Computed values

r²SCAN+rVV10 gives orthorhombic NbO2I [#62] a highest vibration at Γ, without the longitudinal shift of 765 cm⁻¹, a frequency of the strongest Raman line of 630 cm⁻¹, a scattering efficiency of the strongest Raman line above 50 cm⁻¹ of 14001.2 10⁻⁹ per cm and steradian, a scattering efficiency of all the Raman lines above 50 cm⁻¹, longitudinal ones aside of 24516.9 10⁻⁹ per cm and steradian and a share of the strongest Raman line in the area of all above 50 cm⁻¹, longitudinal ones aside of 57 %.

GGA-PBEsol predicts that Sr2YTaO6 [I4/m] has a theoretical smallest direct gap of 3.940 eV. As measured, Sr2YTaO6 (P21/c) has a band gap of 4.7 eV (powder, diffuse reflectance).

r2SCAN meta-GGA predicts that thallium cadmium fluoride fluoroperovskite [#221] has a density of 7.24 g/cm³, an energy above competing phases of 8 meV/atom and a cohesive energy of 3.41 eV/atom. Experimentally, it has a density of 7.309 g/cm³ (perovskite (cubic), 298 K, X-ray).

r2SCAN meta-GGA predicts that cubic Cs2Hg3Sn2 [#199] has a density of 6.11 g/cm³, an energy above competing phases of 56 meV/atom and a cohesive energy of 1.57 eV/atom.

HSE06 hybrid DFT predicts that rhombohedral Al(HF2)F2 [#146] has a theoretical band gap of 10.13 eV.

r²SCAN+rVV10 gives orthorhombic silver tetraiodozincate [#31] a net moment of 0.00 μB per atom.

G0W0 with the Bethe-Salpeter equation (from r²SCAN) gives monoclinic zinc squarate [#12] an energy of the lowest direct exciton by G0W0 and the Bethe-Salpeter equation of 2.79 eV and a theoretical binding energy of the exciton that the optical gap counts of 1.56 eV.

r2SCAN meta-GGA predicts that hexagonal FeNiSi [#194] has a density of 7.07 g/cm³, a cohesive energy of 5.01 eV/atom and a states at Fermi level of 0.49 per eV per atom.

r²SCAN+rVV10 gives Cd2PI [P-4m2] an energy of formation of -0.33 eV per atom.

r2SCAN meta-GGA gives Y3Os2Ge3 [Cmcm] a root-mean-square Fermi velocity of 3.04 10⁵ m/s.

at 0 K, r²SCAN+rVV10 gives hexagonal NaSnN [#186] a largest clamped Pockels coefficient r of 0.79 pm/V, a largest clamped n³r of 13.8 pm/V and a clamped n³r over the permittivity along the field in the best direction of 1.00 pm/V.

r²SCAN+rVV10 gives ThPCl [P4/nmm] an energy of formation of -1.76 eV per atom.